* lanthanum copper gold germanide (LaCuAuGe₂) [I4̄m2, No. 119]: r²SCAN theoretical band gap 0.0 eV
* cesium potassium magnesium fluoride (Cs₂KMgF₆) [Fm3̄m, No. 225]: HSE theoretical band gap 0.6 eV
* scandium sulfide (Sc₂S₃) [C2/c, No. 15]: HISS+SOC theoretical band gap 2.4 eV; vs experiment: Sc2S3 (Fddd): band gap 2.78 eV
* In₄Ba₅Te₄S₇ [Imm2, No. 44], at the r2SCAN+rVV10 geometry: r2SCAN0 theoretical band gap 3.0 eV; vs experiment: band gap 2.13 eV (optical absorption edge)